{"formula": "CsCl-type argentous fluoride", "xc": "r²SCAN", "volume [Å³ per atom]": 13, "measured": "AgF (Fm-3m): volume = 14.89 Å³/atom (diffraction)"}
{"formula": "BiCrBr6", "sg": "C2", "xc": "r²SCAN+rVV10", "mean electron mass [electron masses]": 1.76}
{"formula": "hexagonal perovskite Ba₅Ta₄O₁₅(011̄1) surface", "case": "O termination above Ba, from the bulk band edges", "xc": "HSE", "surface electron affinity [eV]": -0.2}
{"formula": "V3SBr6Cl", "sg": "Cm", "xc": "r²SCAN+U+rVV10", "hole mass (at 21° from c) [m_e]": 4.2, "hole mass (at 4° from [101]) [m_e]": 6.1, "hole mass (along b) [m_e]": 11}
{"formula": "LaAuSeSO₈", "sg": "P3m1", "xc": "r²SCAN", "density [g/cm³]": 4.980, "mean distance to the nearest neighbour [Å]": 1.720, "lattice constant a [Å]": 5.336, "lattice constant c [Å]": 7.776, "mean distance from the Au site to its 6 nearest neighbours [Å]": 2.502}
{"formula": "V₅Ge", "sg": "Cmmm", "xc": "r²SCAN", "volume [Å³ per atom]": 13}
{"formula": "Zr₄BN₃", "sg": "Pm3̄m", "xc": "r²SCAN", "plasma energy [eV]": 5.4, "root mean square Fermi speed [×10⁶ m/s]": 0.69, "coupling weighted logarithmic mean phonon energy [meV]": 31, "coupling weighted root mean square phonon energy [meV]": 42, "lambda times mean square phonon energy [meV²]": 1100, "phonon energy below which half of lambda lies [meV]": 28}
{"formula": "Mo₂IrCo", "sg": "I4/mmm", "xc": "r²SCAN+rVV10", "volume [Å³ per atom]": 14}
{"formula": "Sn₂GeO₆", "sg": "P4₂/mnm", "case": "point defect Sb_Sn", "xc": "a hydrogen-like model (on r²SCAN's band mass)", "remark": "a hydrogen-like estimate", "defect's donor level, below the conduction-band bottom [eV]": 0.02, "defect's deepest level, from the nearer band edge [eV]": 0.02}
{"formula": "Sr₃BiO₅", "sg": "P1", "xc": "r²SCAN", "energy of formation [eV per atom]": -2.3}
{"formula": "Ca₂Ti₂SnO₈", "sg": "C2/m", "xc": "r²SCAN", "isochoric specific heat at 298 K [J/(g K)]": 0.582}
{"formula": "SrIrPdGe₂", "sg": "P4/nmm", "xc": "r²SCAN", "reflectance (450 nm) [%]": 42, "reflectance (550 nm) [%]": 56, "reflectance (633 nm) [%]": 68, "reflectance (650 nm) [%]": 69}
{"formula": "ZrTa3W8", "sg": "P3m1", "xc": "GGA-PBEsol", "energy of formation [eV per atom]": 0.0}
{"formula": "GaN/Al₀.₁₂₅Ga₀.₈₇₅N heterojunction (substrate: ZnO(0001))", "xc": "HSE06+SOC", "remark": "this method failed a lab check: barrier for holes", "hole barrier from the first layer into the second [eV]": 0.0646}
{"formula": "Ni4Pt5Ag", "sg": "P4/mmm", "xc": "r²SCAN", "states at Fermi level with spin-orbit coupling [per eV per atom]": 0.87}
{"formula": "ZnGaAlTe4", "sg": "I-4", "case": "at 600 K", "xc": "r²SCAN+rVV10", "lattice thermal conductivity (a) [W/(m K)]": 2.5, "lattice thermal conductivity (b) [W/(m K)]": 2.5, "lattice thermal conductivity (c) [W/(m K)]": 2.8}
{"formula": "Sr3BN3", "sg": "P4/mmm", "xc": "r²SCAN shifted to the HSE06 gap", "refractive index at long wavelengths": 2.24, "electronic permittivity": 5.00, "refractive index at 589 nm": 2.50, "birefringence at long wavelengths": 0.507, "birefringence at 589 nm": 0.815, "onset of direct absorption at 1 per μm [eV]": 1.88}
{"formula": "MoTeS", "sg": "P6₃mc", "xc": "r²SCAN+rVV10 shifted to the HSE06 gap", "refractive index at 589 nm (across c)": 5.49, "refractive index at 589 nm (along c)": 3.89}
{"formula": "Ti₂TcO₆", "sg": "P4₂/mnm", "xc": "r²SCAN+U", "net moment [μB per atom]": 0.0}
{"formula": "FrLaHgTe₃", "sg": "Cmcm", "xc": "r²SCAN+rVV10", "mean Bader charge (Fr) [e]": 0.79, "mean Bader charge (La) [e]": 1.75, "mean Bader charge (Hg) [e]": 0.03, "mean Bader charge (Te) [e]": -0.86}
{"formula": "MgHgTe2", "sg": "Pmn21", "case": "-1.5% uniaxial strain along [010]", "xc": "GGA-PBEsol", "energy relative to the unstrained cell [meV/atom]": 0.907, "uniaxial stress, positive in tension [GPa]": -0.541}
{"formula": "ScPdPt", "sg": "P6₃/mmc", "xc": "r²SCAN", "plasma frequency [eV]": 4.73, "rms Fermi velocity [×10⁵ m/s]": 6.35, "resistivity times mean free path [×10⁻¹⁶ Ω m²]": 14.3, "lowest plasma frequency [eV]": 4.67, "highest plasma frequency [eV]": 4.83, "resistivity times mean free path along best axis [×10⁻¹⁶ Ω m²]": 14.3}
{"formula": "Ca₂CuIn₈", "sg": "P4/mmm", "xc": "r²SCAN", "width of hyperbolic range [eV]": 0.00, "mean interband ε2 from 800 to 2500 nm": 63}
{"formula": "KIn(CO₃)₂", "sg": "R3̄", "xc": "r²SCAN", "highest phonon frequency [cm-1]": 1562, "highest longitudinal phonon frequency at gamma [cm-1]": 1562, "mean phonon frequency [cm-1]": 539, "Debye temperature of the mean phonon frequency [K]": 1033, "widest phonon gap [cm-1]": 333, "zero point energy [meV/atom]": 100.2}